Li [Im-3m], -1.5% biaxial strain in the (111) plane / PBEsol / bulk resistivity × MFP, basal plane: 9.240 10⁻¹⁶ Ω m² / c-axis resistivity scaling figure of merit (ρ$_{0λ}$): 9.352 10⁻¹⁶ Ω m² / ΔE vs. the undeformed cell: 0.708 meV atom⁻¹ / avg. in-plane stress (+ = tension): -0.443 GPa
fluorite-type SrCl$_{2}$ [Fm$\bar{3}$m] / r²SCAN+rVV10 / mass density: 3.14 g/cm³ / energy relative to the most stable decomposition products: 9 meV atom⁻¹ / atomization energy per atom: 4.45 eV/atom; vs measured: density = 3.094 g/cm³, cohesive energy = 295.2 kcal/mol
Hf$_{2}$FeCoAs$_{2}$ [I$\bar{4}$2d] / PBE / mass density: 10.36 g/cm³ / energy relative to the most stable decomposition products: 121 meV atom⁻¹ / atomization energy per atom: 5.40 eV/atom / density of states at the Fermi level: 0.62 per eV per atom
SrInON [P6$_{3}$mc] / r2SCAN / volume: 16.8 A^3/atom
Li$_{5}$BiS$_{4}$ [R$\bar{3}$m] / r2SCAN / volume: 18.4 A^3/atom
CaMg$_{2}$N$_{2}$ [P$\bar{3}$m1] / DD-r²SCANH / calculated bandgap energy: 3.89 eV; vs measured: band gap = 3.2 eV (trigonal P-3m1, powder, 300 K, diffuse reflectance)
ordered CaSe$_{0.25}$S$_{0.75}$ [Pm$\bar{3}$m] / PBE / volume: 24.4 A^3/atom
EuRh$_{3}$B$_{2}$H$_{2}$ [Cmmm] / r2SCAN / mass density: 9.22 g/cm³ / energy relative to the most stable decomposition products: 184 meV atom⁻¹ / atomization energy per atom: 4.85 eV/atom / density of states at the Fermi level: 0.37 per eV per atom